Simulation summary

crystal  space group  system  theory  remark  result  lab value
RaSrBr4  R-3m, No. 166  Bi_Sr, 1 of 4 replaced  r2SCAN meta-GGA  -  substitution energy E_sub 6.6 eV  -
sodium borohydride  Cmcm, No. 63  -  HSE06@PBE  -  calculated energy gap 7.9 eV  -
BaZn2Si2O7  Cmcm, No. 63  absolute temperature 600 K  r2SCAN meta-GGA  -  a-axis lattice thermal conductivity of a single 100 nm grain 1.7 W m-1 K-1; single-grain lattice thermal conductivity κ_l (b axis, 100 nm grain) 0.99 W m-1 K-1; phonon thermal conductivity in the c direction inside one 100 nm grain 1.4 W m-1 K-1  -
Li4Cd2Sn  R-3m  -  r2SCAN meta-GGA  -  absorption cross section per particle volume (C_abs/V) for a small sphere immersed in water, 400 to 700 nm 19 μm²/μm³; absorption cross section per particle volume (C_abs/V) for a small sphere immersed in water, 700 to 1350 nm 7.3 μm²/μm³  -
B2 MnRh  -  +0.8% (110) biaxial strain  r²SCAN+rVV10  -  magnetic moment per atom 2.1 μ_B/atom  -
RbBeAs  P-6m2, No. 187  -  PET-OMAD-S (machine-learned potential)  -  lowest optical-branch frequency at the BZ center (negative for an imaginary mode) 89.79 cm⁻¹; direction-averaged lattice contribution to the thermal conductivity at 300 K 7.521 W m-1 K-1; κ_L (⊥ c, 300 K) 10.15 W m-1 K-1; c-axis lattice thermal conductivity at 300 K 2.268 W m-1 K-1; lattice thermal conductivity (κ_xx + κ_yy + κ_zz)/3 at 300 K with one isotope per element 7.541 W m-1 K-1  -
HfSi2 deposited on Si(001), with segregated Te  -  -  r²SCAN with HSE06 band edges  this method failed its lab check  n-SBH 0.24 eV; p-SBH 0.88 eV  -
ZrMo6P4  P-6m2, No. 187  -  DFT (PBEsol)  -  E_form -0.7 eV/atom  -
nitrous anhydride  P2_12_12_1, No. 19  -  HSE06 hybrid DFT  -  calculated E_g^dir 2.79 eV; calculated electronic band gap E_g with SOC included 2.73 eV  -
C2H7N4NaO2  Pnma, No. 62  -  r²SCAN+rVV10  -  volume 9 Å³ per atom  volume 9.27 Å³/atom (293 K, diffraction)
HgB4O6F2  P-1  -  r2SCAN meta-GGA  -  r2SCAN E_g w/o SOC 3.61 eV  -
TaNi4  I4/m, No. 87  -  HSE06 hybrid DFT  -  volume 12 Å³ per atom  -
Mn4FeAl5  P4/mmm  -  r2SCAN meta-GGA  -  volume 14 Å³ per atom  -
CaAu9Al2  I4_1/amd, No. 141  -  r2SCAN meta-GGA  -  modulus of the aluminum nuclear quadrupole coupling e²Qq/h 3.78 MHz; highest zero-field quadrupole resonance frequency of the Al nuclei 1.02 MHz  -
CoGa(110)/NdS2(010) junction  -  -  r²SCAN+rVV10  -  shortest nearest-neighbour distance across the interface 2.26 angstrom; interface dipole potential step ΔV 1.23 eV  -
Cd2ZnSe2S  Cmc2_1, No. 36  V_Cd (q = 0), at the Cd-rich extreme  r²SCAN+rVV10  -  E_f 3.8 eV  -
Cd4SSe2Te  Amm2, No. 38  -  PET-OMat-S+D3(BJ) (machine-learned potential)  -  E_form -0.5 eV/atom  -
barium orthoborate  R-3c, No. 167  -  GW (G₀W₀@r²SCAN)  -  calculated E_g^dir 6.92 eV; QP renormalization factor Z_VBM 0.78; QP weight at the CBM 0.86; calculated electronic band gap E_g with SOC included 6.89 eV; calculated spin-orbit-corrected direct band-gap energy 6.92 eV  -
CuAlZrS4  Imma  -  r²SCAN + SOC  The undoped crystal's own electrons and holes change the coefficient by 10 μV/K or more up to 10¹⁸ per cm³ at 300 K, up to 10¹⁹ at 600 K and up to 10²⁰ at 900 K, and the second set's often at heavier doping and lower temperature too. Those values, of which some even have their sign reversed, hang on the gap, and on giving electrons and holes the same relaxation time. r2SCAN usually makes a gap too narrow. HSE06 gives these bands a gap of 0.86 eV  undoped Seebeck coefficient α at 300 K (scattering rate ∝ DOS) -361 μV K⁻¹; undoped Seebeck coefficient α at 600 K (scattering rate ∝ DOS) -196 μV K⁻¹; undoped Seebeck coefficient α at 900 K (scattering rate ∝ DOS) -140 μV K⁻¹  -
lithium tetrafluoroaurate  C2/c, No. 15  V_Li  HSE06 hybrid DFT  further charges may be stable  (0/-1) thermodynamic transition level above the valence band edge 0.62 eV; (0/-1) thermodynamic transition level below the conduction band edge 3.72 eV  -
Fr2TlScCl6  Fm-3m  -  HSE06 hybrid DFT  -  calculated energy gap 4.9 eV  -
2H-BaNiO3  P63/mmc  -  HSE06 hybrid DFT  -  calculated energy gap 3.2 eV  -
InAlO2  Pbca, No. 61  -  HSE06 hybrid DFT  -  calculated E_g^dir 1.18 eV; calculated electronic band gap E_g with SOC included 1.19 eV; D_calc 4.64 g/cm³; ΔE vs. competing phases 200 meV/atom  -
YMg(100)/Sr2Si(001) contact  -  -  r²SCAN+rVV10 with HSE06 band edges  this method failed a lab check: a barrier's change between two metals on one substrate  n-SBH 0.194 eV; p-SBH 0.598 eV  -